Computed values

NbZr<sub>3</sub>S<sub>8</sub> (space group #166), two-dimensional crystal, 1L by PBEsol+DMFT -> coefficient of the T-linear term in the electronic heat capacity 20.94 mJ/(mol K²)
Cu<sub>2</sub>Ca<sub>3</sub>O<sub>5</sub> (space group #71), -0.5% biaxial strain parallel to (010) by PBEsol+DMFT (remark: doubtful: the run may have ended in a false, metastable or unconverged electronic or spin state) -> coefficient of the T-linear term in the electronic heat capacity 29.45 mJ/(mol K²)
molybdenum (Mo) (space group #229), +1.6% biaxial strain parallel to (111) by PBEsol+DMFT -> coefficient of the T-linear term in the electronic heat capacity 1.566 mJ/(mol K²) [observed: unstrained Mo (Im-3m): Sommerfeld coefficient = 1.83 mJ/(mol K²)]
Sr2Au5Ge (space group I4mm) by r²SCAN -> energy above the convex hull 99 meV atom⁻¹, E<sub>coh</sub> per atom 3.62 eV per atom, DOS at the Fermi level 0.26 per eV per atom, band-structure Sommerfeld coefficient γ<sub>band</sub> 4.88 mJ/(mol K²), density ρ 10.06 g/cc, formation energy per atom including spin-orbit coupling -0.541 eV per atom
HfTiAg3 (space group P4mm), on the lattice of HfTiCu3 by PBEsol+DMFT -> coefficient of the T-linear term in the electronic heat capacity 9.300 mJ/(mol K²)
Pd<sub>8</sub>Ge<sub>2</sub>Si (space group #12) by r²SCAN -> energy above the convex hull 27 meV atom⁻¹, E<sub>coh</sub> per atom 4.61 eV per atom, DOS at the Fermi level 0.33 per eV per atom, band-structure Sommerfeld coefficient γ<sub>band</sub> 8.7 mJ/(mol K²), density ρ 10.4 g/cc
amorphous C63Si32H5 at 2.841 g/cm³ by r²SCAN+rVV10 (remark: a learned potential made the glass) -> vibrational entropy at 300 K 1.002 k_B per atom, vibrational zero-point energy 129 meV atom⁻¹
Ir<sub>7</sub>NiFe<sub>4</sub> (space group #164) by r²SCAN -> energy above the convex hull 91 meV atom⁻¹, E<sub>coh</sub> per atom 6.15 eV per atom, DOS at the Fermi level 0.91 per eV per atom, band-structure Sommerfeld coefficient γ<sub>band</sub> 25.8 mJ/(mol K²), density ρ 16.82 g/cc, formation energy per atom including spin-orbit coupling -0.063 eV per atom
MnP-type ruthenium monophosphide (RuP) by r²SCAN -> energy above the convex hull 0.0 meV atom⁻¹, E<sub>coh</sub> per atom 5.47 eV per atom, DOS at the Fermi level 0.19 per eV per atom, band-structure Sommerfeld coefficient γ<sub>band</sub> 0.90 mJ/(mol K²), density ρ 8.13 g/cc [observed: density = 8.194 g/cm³ (x-ray)]
Si<sub>73</sub>C<sub>14</sub>H<sub>13</sub> glass (2.281 g/cc) by r²SCAN+rVV10 (remark: a learned potential made the glass) -> vibrational entropy at 300 K 1.92 k_B per atom, vibrational zero-point energy 88.9 meV atom⁻¹
PbZnCa (space group #194) by r²SCAN -> energy above the convex hull 45 meV atom⁻¹, E<sub>coh</sub> per atom 2.57 eV per atom, DOS at the Fermi level 0.08 per eV per atom, band-structure Sommerfeld coefficient γ<sub>band</sub> 0.54 mJ/(mol K²), density ρ 6.62 g/cc, formation energy per atom including spin-orbit coupling -0.460 eV per atom
In<sub>2</sub>PtTi (space group #63) by r²SCAN -> energy above the convex hull 195 meV atom⁻¹, E<sub>coh</sub> per atom 4.19 eV per atom, DOS at the Fermi level 0.30 per eV per atom, band-structure Sommerfeld coefficient γ<sub>band</sub> 2.88 mJ/(mol K²), density ρ 9.95 g/cc, formation energy per atom including spin-orbit coupling -0.388 eV per atom
tungsten diphosphide (space group #36) by r²SCAN -> electron–phonon mass-enhancement parameter λ 0.19, relative contribution of the three lowest phonon branches to λ 23 %, superconducting transition temperature 0.00 K, anisotropic T<sub>c</sub> 0.00 K, renormalized Sommerfeld coefficient γ<sub>0</sub>(1 + λ<sub>ep</sub>) 1.5 mJ/(K² mol of formula units), spin-summed density of states at the Fermi energy 0.17 per eV per atom [observed: Sommerfeld coefficient = 1.5 mJ/(mol K²) (at low temperatures, by heat capacity, on single crystals)]
Al<sub>2</sub>GaBN<sub>4</sub> (space group #4) by PET-MAD, harmonic, on a structure that the potential relaxed and DFT didn't -> upper edge divided by lower edge of the lowest-frequency gap in the phonon spectrum computed with a machine-learning force field (1 without a gap) 1.03, zero-point vibrational energy (ZPVE) from a machine-learning interatomic potential 106.9 meV atom⁻¹, harmonic lattice entropy at 298 K from ML force field phonons 84.8 J/(mol K)
Mg(NH3)2Cl2 (space group Imma) by r²SCAN+rVV10 -> vib. entropy (50 K) 15 J/(mol K), vib. entropy (100 K) 56 J/(mol K), vib. entropy (200 K) 131 J/(mol K), vib. entropy (298 K) 187 J/(mol K), vib. entropy (600 K) 305 J/(mol K), vib. entropy (1000 K) 407 J/(mol K)
half-Heusler TiCoAs (space group F-43m) by r²SCAN -> vib. entropy (50 K) 2.4 J/(mol K), vib. entropy (100 K) 15.3 J/(mol K), vib. entropy (200 K) 47.7 J/(mol K), vib. entropy (298 K) 72.9 J/(mol K), vib. entropy (600 K) 122.4 J/(mol K), vib. entropy (1000 K) 159.9 J/(mol K)
Pd<sub>2</sub>RhCa<sub>4</sub> (space group #166) by r²SCAN -> energy above the convex hull 56 meV atom⁻¹, E<sub>coh</sub> per atom 3.64 eV per atom, DOS at the Fermi level 0.31 per eV per atom, band-structure Sommerfeld coefficient γ<sub>band</sub> 5.18 mJ/(mol K²), density ρ 4.68 g/cc
CdI2-type vanadium(II) chloride (VCl2) by r²SCAN+U+rVV10 -> vib. entropy (50 K) 6.9 J/(mol K), vib. entropy (100 K) 24.6 J/(mol K), vib. entropy (200 K) 60.3 J/(mol K), vib. entropy (298 K) 86.4 J/(mol K), vib. entropy (600 K) 136.2 J/(mol K), vib. entropy (1000 K) 174.0 J/(mol K) [observed: standard entropy = 23.2 cal/(mol K) (CdI2 type, 298 K)]
Pd<sub>6</sub>SbTe<sub>2</sub> (space group #107), +1% biaxial strain parallel to (001) by PBEsol+DMFT -> coefficient of the T-linear term in the electronic heat capacity 8.793 mJ/(mol K²)
MgZrO3 (space group R3c) by first-order quasi-harmonic phonons in HSE06 (with r²SCAN's k-mesh correction) -> HSE06 bulk modulus (Reuss average) at 300 K 158.6 GPa, linear expansion coefficient α averaged over 300–1000 K with the HSE06 hybrid functional 9.6 10⁻⁶/K, α<sub>L</sub> (directional avg., 300 K, HSE06) 8.0 10⁻⁶/K, average Grüneisen parameter at 300 K (HSE06) 1.40, constant-pressure heat capacity C<sub>p</sub> at 300 K (HSE06) 96.0 J/(mol K), HSE06-calculated thermal pressure slope α<sub>V</sub>·K<sub>T</sub> at 300 K 3.84 MPa/K
Au<sub>2</sub>LaCa<sub>3</sub> (space group #26) by r²SCAN -> energy above the convex hull 27 meV atom⁻¹, E<sub>coh</sub> per atom 3.45 eV per atom, DOS at the Fermi level 0.63 per eV per atom, band-structure Sommerfeld coefficient γ<sub>band</sub> 8.82 mJ/(mol K²), density ρ 5.97 g/cc, formation energy per atom including spin-orbit coupling -0.635 eV per atom
Zr<sub>2</sub>S<sub>3</sub> (space group #163) by r²SCAN -> energy above the convex hull 46 meV atom⁻¹, E<sub>coh</sub> per atom 5.87 eV per atom, DOS at the Fermi level 0.41 per eV per atom, band-structure Sommerfeld coefficient γ<sub>band</sub> 4.80 mJ/(mol K²), density ρ 4.39 g/cc [observed: Zr2S3 (phase not stated): density = 4.29 g/cm³]
Hf4MnFe3 (space group P4/mmm), at 2 GPa by PBEsol+DMFT -> coefficient of the T-linear term in the electronic heat capacity 19.064 mJ/(mol K²)
Lu2VO5 (space group Pnma) by PET-OMat, harmonic, on a structure that the potential relaxed and DFT didn't -> upper edge divided by lower edge of the lowest-frequency gap in the phonon spectrum computed with a machine-learning force field (1 without a gap) 1.02, zero-point vibrational energy (ZPVE) from a machine-learning interatomic potential 63.5 meV atom⁻¹, harmonic lattice entropy at 298 K from ML force field phonons 167.2 J/(mol K)
Nb<sub>3</sub>MnSe<sub>6</sub> (space group #182) by r²SCAN -> energy above the convex hull 0.0 meV atom⁻¹, E<sub>coh</sub> per atom 4.82 eV per atom, DOS at the Fermi level 0.36 per eV per atom, band-structure Sommerfeld coefficient γ<sub>band</sub> 8.5 mJ/(mol K²), density ρ 6.37 g/cc
Hf3Zr3GeSb2 (space group P-62m) by r²SCAN -> energy above the convex hull 96 meV atom⁻¹, E<sub>coh</sub> per atom 5.67 eV per atom, DOS at the Fermi level 0.33 per eV per atom, band-structure Sommerfeld coefficient γ<sub>band</sub> 7.02 mJ/(mol K²), density ρ 9.66 g/cc, formation energy per atom including spin-orbit coupling -0.651 eV per atom
Ta<sub>6</sub>Ca<sub>4</sub>O<sub>19</sub> (space group #197) by r²SCAN -> heat capacity C<sub>v</sub> at 50 K 110 J/(mol K), heat capacity C<sub>v</sub> at 100 K 246 J/(mol K), heat capacity C<sub>v</sub> at 200 K 444 J/(mol K), heat capacity C<sub>v</sub> at 298 K 554 J/(mol K), heat capacity C<sub>v</sub> at 600 K 670 J/(mol K), heat capacity C<sub>v</sub> at 1000 K 702 J/(mol K)
TiZr<sub>2</sub>C<sub>2</sub> (space group #12) by PBEsol+DMFT at 600 K with a fixed double counting -> magnetic-ion share of the DMFT DOS at the gap edge where that share is smaller (0 if gapless or if a wide band sets the gap) 0.00 %, electronic heat capacity coefficient by DMFT 5.35 mJ/(mol K²)
YCr2Si2 (space group I4/mmm) by r²SCAN -> vib. entropy (50 K) 6.0 J/(mol K), vib. entropy (100 K) 31.0 J/(mol K), vib. entropy (200 K) 85.0 J/(mol K), vib. entropy (298 K) 127.0 J/(mol K), vib. entropy (600 K) 208.5 J/(mol K), vib. entropy (1000 K) 271.0 J/(mol K)
Sc8GeTe4Se3 (space group R-3m) by r²SCAN -> energy above the convex hull 26 meV atom⁻¹, E<sub>coh</sub> per atom 4.78 eV per atom, DOS at the Fermi level 0.53 per eV per atom, band-structure Sommerfeld coefficient γ<sub>band</sub> 19.8 mJ/(mol K²), density ρ 5.33 g/cc, formation energy per atom including spin-orbit coupling -1.481 eV per atom
Hf<sub>2</sub>SiO<sub>6</sub> (space group #13) by PET-MAD, harmonic, on a structure that the potential relaxed and DFT didn't -> upper edge divided by lower edge of the lowest-frequency gap in the phonon spectrum computed with a machine-learning force field (1 without a gap) 1.02, zero-point vibrational energy (ZPVE) from a machine-learning interatomic potential 79.4 meV atom⁻¹, harmonic lattice entropy at 298 K from ML force field phonons 155.7 J/(mol K)
Ni2PtAu (space group P4/mmm) by r²SCAN -> energy above the convex hull 74 meV atom⁻¹, E<sub>coh</sub> per atom 4.61 eV per atom, DOS at the Fermi level 0.96 per eV per atom, band-structure Sommerfeld coefficient γ<sub>band</sub> 9.08 mJ/(mol K²), density ρ 15.58 g/cc, formation energy per atom including spin-orbit coupling -0.013 eV per atom